Simulation summary

ErSeI [Pmmn, no. 59]
functional: rev-vdW-DF2
ρ: 6.07 g/cm³
E_hull (compound itself excluded from the hull): -6 meV atom⁻¹

ordered CoIn0.2Ga0.8 [P4/mmm, no. 123]
functional: r²SCAN
ρ: 9.28 g/cm³
E_hull (compound itself excluded from the hull): 55 meV atom⁻¹
cohesive energy per atom: 3.84 eV atom⁻¹
electronic DOS g(E_F): 0.38 per eV per atom

ordered GeTe0.5Se0.5 [R3m, no. 160]
functional: r2SCAN+rVV10
ρ: 5.84 g/cm³
cohesive energy per atom: 3.43 eV atom⁻¹

GaAl2AsSe3 [Cm, no. 8]
functional: r2SCAN+rVV10
ρ: 4.28 g/cm³
E_hull (compound itself excluded from the hull): 47 meV atom⁻¹
cohesive energy per atom: 3.89 eV atom⁻¹

HgC4F6 [P-1, no. 2]
functional: r2SCAN+D4
ρ: 3.92 g/cm³
E_hull (compound itself excluded from the hull): 524 meV atom⁻¹

FeCo2Zn [Fm-3m]
functional: r²SCAN
ρ: 8.71 g/cm³
cohesive energy per atom: 3.95 eV atom⁻¹
electronic DOS g(E_F): 0.897 per eV per atom

MgZn4As3Br [P63mc, no. 186]
functional: r²SCAN
ρ: 4.93 g/cm³
E_hull (compound itself excluded from the hull): 137 meV atom⁻¹
cohesive energy per atom: 2.34 eV atom⁻¹

CsBH4S4 [I-4, no. 82]
functional: r²SCAN
ρ: 2.37 g/cm³
E_hull (compound itself excluded from the hull): -28 meV atom⁻¹
cohesive energy per atom: 3.35 eV atom⁻¹

Na3(BF4)F2 [P21/m, no. 11]
functional: r2SCAN+rVV10
ρ: 2.72 g/cm³
E_hull (compound itself excluded from the hull): 44 meV atom⁻¹
cohesive energy per atom: 4.57 eV atom⁻¹

ordered Be3As0.5P1.5 [C2, no. 5]
functional: r²SCAN
ρ: 2.72 g/cm³
E_hull (compound itself excluded from the hull): -1 meV atom⁻¹
cohesive energy per atom: 3.87 eV atom⁻¹

MnO(OH)2 [Ama2, no. 40]
functional: r2SCAN+U
ρ: 3.44 g/cm³
E_hull (compound itself excluded from the hull): 127 meV atom⁻¹
experimental value: MnO(OH)2 (amorphous): density 2.58 g/cm³

BaGe2 [Fd-3m]
functional: r²SCAN
ρ: 6.18 g/cm³
E_hull (compound itself excluded from the hull): 236 meV atom⁻¹
cohesive energy per atom: 3.66 eV atom⁻¹
electronic DOS g(E_F): 0.40 per eV per atom
experimental value: BaGe2 (orthorhombic BaSi2 type, Pnma): density 5.14 g/cm³

RbInI2 [P4/mmm, no. 123]
functional: r2SCAN+rVV10
ρ: 4.86 g/cm³
E_hull (compound itself excluded from the hull): 40 meV atom⁻¹
cohesive energy per atom: 2.67 eV atom⁻¹

LiCuMn3O12 [P1, no. 1]
functional: PBE
ρ: 2.36 g/cm³
E_hull (compound itself excluded from the hull): -12 meV atom⁻¹
cohesive energy per atom: 4.40 eV atom⁻¹

SrMoS4 [I41/a, no. 88]
functional: r²SCAN
ρ: 3.283 g/cm³
⟨d_NN⟩: 2.342 Å
a: 6.353 Å
unit cell dimension c: 15.63 Å
average distance from the S site to its first coordination shell: 2.191 Å

Cs3TaSnAs4 [C2/m, no. 12]
functional: r²SCAN
ρ: 4.33 g/cm³
cohesive energy per atom: 3.27 eV atom⁻¹

UO2 [Immm]
functional: r²SCAN
ρ: 10.95 g/cm³
cohesive energy per atom: 7.38 eV atom⁻¹
experimental value: UO2 (cubic, Fm-3m): cohesive energy 7.28 eV per atom (atomization enthalpy at 298 K, thermochemical cycle); UO2 (phase not stated): density 10.97 g/cm³ (298 K, cubic)

Cu2P2O7 [C2/m, no. 12]
functional: r²SCAN
ρ: 3.05 g/cm³
cohesive energy per atom: 4.88 eV atom⁻¹
experimental value: Cu2P2O7 (C2/c): density 4.15 g/cm³

NiPS [P213, no. 198]
functional: r²SCAN
ρ: 4.76 g/cm³
E_hull (compound itself excluded from the hull): 32 meV atom⁻¹
cohesive energy per atom: 4.09 eV atom⁻¹
electronic DOS g(E_F): 0.51 per eV per atom

CoRh2Zn [P4/mmm, no. 123]
functional: r²SCAN
ρ: 10.41 g/cm³
E_hull (compound itself excluded from the hull): -4 meV atom⁻¹
cohesive energy per atom: 4.50 eV atom⁻¹
electronic DOS g(E_F): 0.44 per eV per atom

RbBa4B3N6 [Im-3m]
functional: r²SCAN
ρ: 4.62 g/cm³
E_hull (compound itself excluded from the hull): 24 meV atom⁻¹
cohesive energy per atom: 5.11 eV atom⁻¹

LiAlTe2 [I-42d]
functional: PBEsol
ρ: 4.064 g/cm³
⟨d_NN⟩: 2.653 Å
a: 6.341 Å
unit cell dimension c: 11.75 Å
average distance d_avg from Al to the 4 nearest atoms: 2.624 Å
experimental value: a = 6.351, c = 11.691 Å

CsK2Zn3As3 [P63/mcm, no. 193]
functional: r2SCAN+rVV10
ρ: 4.24 g/cm³
E_hull (compound itself excluded from the hull): 22 meV atom⁻¹
cohesive energy per atom: 2.44 eV atom⁻¹

CrO2H [R-3m]
functional: r2SCAN+U
ρ: 4.15 g/cm³
E_hull (compound itself excluded from the hull): 15 meV atom⁻¹
experimental value: CrO2H (bracewellite, Pnma): density 4.286 g/cm³ (X-ray density)

Cr2BeB2 [P4/mbm, no. 127]
functional: PBE
ρ: 5.38 g/cm³
E_hull (compound itself excluded from the hull): 7 meV atom⁻¹
cohesive energy per atom: 5.32 eV atom⁻¹
electronic DOS g(E_F): 0.60 per eV per atom

Na2CoSe2 [Ibam]
functional: r2SCAN+rVV10
ρ: 3.89 g/cm³
E_hull (compound itself excluded from the hull): -2 meV atom⁻¹
cohesive energy per atom: 3.42 eV atom⁻¹

Cu3BS3 [Cmc21, no. 36]
functional: PBE
ρ: 4.71 g/cm³
E_hull (compound itself excluded from the hull): 117 meV atom⁻¹
cohesive energy per atom: 3.86 eV atom⁻¹

Ti3TaSn2B4 [P-6m2, no. 187]
functional: PBE
ρ: 7.67 g/cm³
E_hull (compound itself excluded from the hull): 51 meV atom⁻¹
cohesive energy per atom: 6.24 eV atom⁻¹
electronic DOS g(E_F): 0.44 per eV per atom

Ba4Ag3Ge20 [Pm-3n, no. 223]
functional: r²SCAN
ρ: 6.00 g/cm³
E_hull (compound itself excluded from the hull): -20 meV atom⁻¹
cohesive energy per atom: 3.79 eV atom⁻¹
electronic DOS g(E_F): 0.31 per eV per atom

Mg2MnPCl3 [P3m1, no. 156]
functional: r²SCAN
ρ: 2.63 g/cm³
E_hull (compound itself excluded from the hull): 36 meV atom⁻¹
cohesive energy per atom: 3.58 eV atom⁻¹

Tl2Hg2CdTe4 [Cc, no. 9]
functional: r2SCAN+rVV10
ρ: 8.21 g/cm³
E_hull (compound itself excluded from the hull): 22 meV atom⁻¹
cohesive energy per atom: 2.24 eV atom⁻¹

LiLuO2 [Pnma]
functional: r²SCAN
ρ: 7.62 g/cm³
E_hull (compound itself excluded from the hull): -27 meV atom⁻¹
cohesive energy per atom: 6.08 eV atom⁻¹